Simulation summary

## ScTiIrO6 (space group No. 163)
HSE06 hybrid DFT results
theoretical VBM–CBM gap: 1.12 eV

## Mg2CoSi2 (space group C2/m)
r2SCAN meta-GGA results
theoretical VBM–CBM gap: 0.00 eV

## BaGd2Se3 (space group No. 12)
HISS results
theoretical VBM–CBM gap: 0.00 eV

## Heusler HfNi2Al
HISS results
theoretical VBM–CBM gap: 0.00 eV
measured: band gap = 0 eV (a metal, no gap)

## WAl2 (space group I4/mmm)
DFT (PBEsol) results
theoretical VBM–CBM gap: 0.00 eV

## C14H26Mo2N3NaO17 (space group No. 1)
r²SCAN+U+rVV10 results
theoretical VBM–CBM gap: 3.13 eV

## VW2CN2 (space group No. 5), at 5 GPa
PBEsol+SOC results
theoretical VBM–CBM gap: 0.00 eV

## Sr2Zn3 (space group Immm)
r²SCAN+D4 results
theoretical VBM–CBM gap: 0.00 eV